{"formula": "Si–La–O–N glass (28.4 at.% Si, 8 at.% La, 53.5 at.% O and 10.2 at.% N)", "xc": "r2SCAN+rVV10", "remark": "a learned potential made the glass", "optical relative permittivity ε_opt": 2.95, "static permittivity εs": 8.57}
{"formula": "Li2MgBr4", "sg": "Fmmm", "xc": "r2SCAN+rVV10", "volume per atom [A^3/atom]": 22.9}
{"formula": "Nb6NiCu", "sg": "#200", "xc": "SevenNet-l3i5 (machine-learned potential)", "volume per atom [A^3/atom]": 16.8}
{"formula": "HfTiNiSi2", "sg": "I-4m2", "case": "(100) surface, 3.8 Å film", "xc": "r²SCAN", "surface ionization potential (IP) [eV]": 3.41}
{"formula": "yttrium(III) sulfide", "sg": "#12", "xc": "r²SCAN", "volume per atom [A^3/atom]": 25.9, "experiment": "Y2S3 (P21/m): volume = 23.57 Å³/atom (293 K, diffraction)"}
{"formula": "Hf(0001) on LaScO3(100) (orthorhombic perovskite structure)", "xc": "r2SCAN+rVV10", "interfacial distance [Å]": 1.45}
{"formula": "orthorhombic Sm2TiO5", "xc": "r²SCAN", "remark": "4f levels left out", "linear pressure coefficient of Eg [meV/GPa]": 11.1, "calculated slope of Eg versus the natural logarithm of volume [eV]": -1.57, "calculated hydrostatic deformation potential of the lowest direct gap (dE/d ln V) [eV]": -1.52, "bulk modulus under hydrostatic loading [GPa]": 141}
{"formula": "double perovskite barium indium niobate", "case": "K substitutional on Ba (KBa)", "xc": "r2SCAN with HSE06 band edges", "zero-phonon transition energy for electron capture by the q = 0 defect [eV]": 4.51, "Franck-Condon shift dFC for capture of an electron by a center of charge 0 [eV]": 1.04, "average phonon energy for electron capture in charge state 0 [meV]": 49, "lower bound on the electron–phonon coupling strength (Huang–Rhys S) for electron capture at defect charge 0": 21.2, "classical energy barrier to non-radiative electron capture by the defect in charge state 0 [eV]": 2.90, "luminescence band maximum for radiative capture of an electron by the defect with charge 0 [eV]": 3.47}
{"formula": "lanthanum(III) molybdate", "sg": "#113", "case": "neutral O vacancy defect (VO), 8f (0.01, 0.77, 0.7), under oxygen-rich growth conditions", "xc": "r²SCAN", "E_form [eV]": 5.06}
{"formula": "KNaCu2Se2", "sg": "#164", "xc": "r²SCAN", "calculated lowest direct bandgap [eV]": 0.55}
{"formula": "BaEuCu2Sb2", "sg": "#164", "xc": "r2SCAN+rVV10", "Eu-projected spin moment magnitude from a calculation with spin-orbit coupling [μB]": 6.81, "total spin magnetic moment with spin-orbit coupling [μB per formula unit]": 7.00}
{"formula": "Ta10Ga6C", "sg": "#162", "case": "(0001) facet, 2 Ta termination above Ta3Ga3", "xc": "r²SCAN", "work function φ [eV]": 3.33}
{"formula": "Li2CdSnBr6", "sg": "#146", "case": "+0.75% (10-10) biaxial strain", "xc": "MACE-MPA-0 (machine-learned potential)", "volume per atom [A^3/atom]": 28.8}
{"formula": "BiInS2", "sg": "#11", "case": "(100) facet", "xc": "r²SCAN", "surface energy [J/m^2]": 0.27}
{"formula": "CsSrFeF6", "sg": "#74", "xc": "r2SCAN+U", "mean-field ordering temperature [K]": 144, "paramagnetic Curie–Weiss temperature [K]": -146, "total magnon bandwidth W_mag [meV]": 15, "speed of the fastest magnons [km/s]": 8.4, "magnon velocity (minimum) [km/s]": 1.5}
{"formula": "ordered AgTe0.5S0.5", "sg": "#1", "xc": "r²SCAN", "energy above hull (E_hull) [meV/atom]": 71, "atomization energy per atom [eV per atom]": 2.77, "density ρ [g/cc]": 6.82, "heat of formation with spin-orbit effects included [eV per atom]": -0.021}
{"formula": "α-Ga4GeO8", "sg": "C2/m", "case": "Cl on O's site, site 4i at 0.35 0 0.54, in the growth that favours it most", "xc": "r2SCAN with HSE06 band edges", "remark": "further charges may be stable", "midgap formation energy [eV]": 0.92}
{"formula": "HoYNBr3", "sg": "#12", "xc": "r2SCAN+rVV10", "average Bader volume of Ho [Å^3]": 15.2, "average Bader volume of Y [Å^3]": 14.5, "average Bader volume of N [Å^3]": 17.5, "average Bader volume of Br [Å^3]": 34.5}
{"formula": "CsTlSnCl4", "sg": "#107", "xc": "r2SCAN+rVV10", "calculated minimum direct band gap with spin-orbit coupling [eV]": 1.64}
{"formula": "LaSnSe", "sg": "P4/nmm", "xc": "r2SCAN+rVV10", "ρλ product along the least favorable axis [×10⁻¹⁶ Ω m²]": 118}
{"formula": "Si–B–O–N glass (24.3 at.% Si, 16.9 at.% B, 28.2 at.% O and 30.6 at.% N)", "xc": "r2SCAN+rVV10", "remark": "a learned potential made the glass; the cells have voids", "harmonic phonon specific heat at 500 K [J g⁻¹ K⁻¹]": 1.05, "harmonic phonon specific heat at 600 K [J g⁻¹ K⁻¹]": 1.14}
{"formula": "BaSr2Mn2Si4O14", "sg": "#5", "case": "for T = 600 K", "xc": "r2SCAN+U", "cubic force at classical thermal amplitudes (% of harmonic)": 20, "percentage contribution of four-phonon processes to the scattering of heat-carrying phonons": 12, "percentage contribution of tunneling to thermal conductivity": 33}
{"formula": "MgZr2Sn", "sg": "#139", "xc": "GGA-PBEsol", "Debye temperature derived from elastic moduli [K]": 338.7}
{"formula": "SrAlSi", "sg": "#194", "xc": "r²SCAN", "color coordinate L*": 67, "redness (a*)": -5, "yellowness (b*)": -5, "CIELAB chroma C*": 7}